When As2O3Te2Cl8 (space group I-4) is calculated with r2SCAN+rVV10, the volumetric mass density is 3.11 g/cc and the E_coh is 2.95 eV/atom.
When tetragonal AlBP2 (space group P-4m2) (-1% uniaxial strain along [100]) is calculated with PET-OMAD-S (machine-learned potential), the strain-induced change in total energy is 0.899 meV per atom and the uniaxial stress (tension positive) is -1.805 GPa.
When monoclinic CuI2Cl (space group Cm) is calculated with HSE06, the calculated direct band gap is 1.55 eV.
We ran optB86b-vdW on tetragonal Pb2SnIF5 (space group P4mm) and found that its volumetric mass density is 7.22 g/cc and its decomposition energy (negative if stable) is -4 meV per atom.
When pyrite-type NiAs2 (space group Pa-3) is calculated with PET-OMAD-S (machine-learned potential), the polycrystalline longitudinal elastic wave velocity vl is 5.114 km s⁻¹, the polycrystalline transverse sound velocity is 2.687 km s⁻¹ and the elastic-constant Debye temperature TD is 358.0 K.
When rhombohedral W6Mo (space group R-3) (+1.5% biaxial strain in the (0001) plane) is calculated with r2SCAN, the strain perpendicular to the (0001) plane is -1.107 %.
We ran VASP (PBEsol with hybrid band edges) on GaP grown in a hydrogen ambient (10^−2 bar, 700 °C, anion share 0.2) with Be at a doping level of 10^17.7 cm⁻³ and given a post-growth anneal at 500 °C (remark: in holes, at the solubility limit) and found that its log10 of the doping limit per cubic centimeter is 18.37.
We ran r2SCAN on CdZnGe2O6 (space group P21/c) and found that its volumetric mass density is 5.75 g/cc, its decomposition energy (negative if stable) is 17 meV per atom and its E_coh is 4.43 eV/atom.
When orthorhombic LiLaSiS4 (space group Ama2) is calculated with HSEsol, the calculated direct band gap is 3.50 eV, the volumetric mass density is 3.37 g/cc and the decomposition energy (negative if stable) is -22 meV per atom. Measurements on it find a band gap of 3.71 eV.
We ran VASP (RPBE) on Pt(111)-supported Pt3Au and found that its minimum site-exchange energy with the second layer is 0.37 eV, its ΔE(OH) − ΔE_scaling(OH) is 0.33 eV, its oxygen reduction overpotential is 0.628 V and its overpotential for H₂ evolution is 0.18 V.
When orthorhombic calcium sulphate (space group Cmcm) (no spin) is calculated with PBE, the modulus of elasticity in shear is 30 GPa and the E-modulus is 76 GPa. Experiment gives CaSO4 (anhydrite, Cmcm) a shear modulus of 29.1 GPa and a Young's modulus of 87 GPa.
When tetragonal BaSn2PAs (space group P4mm) is calculated with BLYP (remark: doubtful: it includes the strain energy of another functional's geometry), the formation energy is -0.24 eV/atom.
We ran r2SCAN on hexagonal Ti2TaSiC2 (space group P6_3/mmc) and found that its net spin moment is 0.00 μB per atom.
We ran r2SCAN+rVV10 on Cs3Nb2Br9 (space group P63/mmc) and found that its formation energy is -1.56 eV/atom.
We ran r2SCAN on monoclinic aluminium tantalate (space group C2/m) and found that its cell volume per atom is 11.8 Å^3/atom. In the lab, it shows a volume of 11.73 Å³/atom (diffraction).
When monoclinic ClO2F7 (space group C2) is calculated with r2SCAN+rVV10, the formation energy is -0.47 eV/atom.
We ran r2SCAN on hexagonal VMnB4 (space group P6/mmm) and found that its formation energy is -0.52 eV/atom.
We ran r2SCAN on rhombohedral KYO2 (space group R-3m) and found that its cell volume per atom is 16.0 Å^3/atom.
When orthorhombic YPdGa (space group Pnma) is calculated with LDA, the cell volume per atom is 18.5 Å^3/atom.
We ran PET-OMAD-S (machine-learned potential) on antifluorite Li2Te (space group Fm-3m) and found that its cell volume per atom is 22.3 Å^3/atom. When it is measured, the volume is 22.93 Å³/atom (diffraction).
We ran PBEsol on Ba2BiO2(AsO4) (space group Cmc21) and found that its maximum longitudinal piezoelectric stress coefficient is 0.36 C/m², its maximum longitudinal piezoelectric coefficient d33 is 3.1 pC/N, its maximum longitudinal piezoelectric voltage coefficient is 27.2 mV m/N, its max. piezoelectric shear coefficient d_shear is 13.0 pC/N, its hydrostatic charge constant (dh) is 5.9 pC/N and its maximum thickness-mode coupling k_t² for longitudinal bulk acoustic waves is 0.8 %.
When orthorhombic YNiSi2 (space group Cmcm) is calculated with r2SCAN, the volumetric mass density is 5.16 g/cc, the decomposition energy (negative if stable) is 181 meV per atom, the E_coh is 5.22 eV/atom and the total density of states (TDOS) at EF is 0.37 per eV per atom.
When hexagonal cesium magnesium tribromide (space group P6_3/mmc) is calculated with LDA, the net spin moment is 0.00 μB per atom.
We ran Boltzmann equation in PET-MAD (on a structure that the potential relaxed and DFT didn't) on trigonal SrGeTeO6 (space group P312) (temperature: 300) and found that its average κL at 300 K (MLIP, BTE) is 9.40 W m-1 K-1, its lattice contribution to the thermal conductivity at 300 K, maximum over all directions (Boltzmann transport, machine-learnt potential) is 11.30 W m-1 K-1, its MLIP-BTE phonon thermal conductivity at 300 K, minimised over all directions is 5.80 W m-1 K-1, its ratio of κL along the most conductive direction to that along the least conductive at 300 K (Boltzmann transport, ML interatomic potential) is 1.95, its average isotopically pure lattice thermal conductivity at 300 K (BTE, machine-learning potential) is 9.60 W m-1 K-1 and its mean frequency-normalised phonon linewidth at 300 K from MLIP-based Boltzmann transport is 1.1 %.
When tetragonal K2SrWO5 (space group P4mm) is calculated with r2SCAN, the formation energy is -2.34 eV/atom.
We ran r2SCAN+rVV10 on delta-cesium tin triiodide and found that its cell volume per atom is 43.4 Å^3/atom. Experiment gives CsSnI3 (Pnma) a volume of 43.59 Å³/atom (300 K, diffraction).
When BaCaPd (space group P213) is calculated with a learned potential, which relaxed it where DFT didn't, the relaxed volume (MLIP only) is 35.21 Å^3/atom, the formation energy E_f from a purely MLIP-based relaxation is -0.414 eV/atom and the E_hull (ML potential only, no DFT relaxation) is 64 meV per atom.
When cubic thorium (space group Im-3m) is calculated with r2SCAN, the formation energy is 0.16 eV/atom.
When tetragonal CeRh2B2C (space group I4/mmm) is calculated with r2SCAN, the net spin moment is 0.00 μB per atom.
When cubic VZn3 (space group Pm-3m) (at 2 GPa) is calculated with PBEsol, the incompressibility is 144 GPa.
We ran PBEsol+DMFT at 600 K with U = 5.4 eV on monoclinic vanadium(III) bromide (space group C2/m) (u: 5.4, double counting: following, kelvin: 600) and found that its smaller of the magnetic-ion shares of the valence and conduction band edge states in DMFT, taken as 0 when no gap exists or a wide band sets it is 81 %.
When monoclinic ordered CoTe0.5Se1.5 (space group Pc) is calculated with r2SCAN, the formation energy is -0.28 eV/atom.